DFT results

PtNiAl3 (P3m1); r2SCAN; atomic volume 14.8 Å³ per atom
MnSnF6 (R-3); r²SCAN+U; atomic volume 14.4 Å³ per atom; vs experiment: volume 14.93 Å³/atom (diffraction)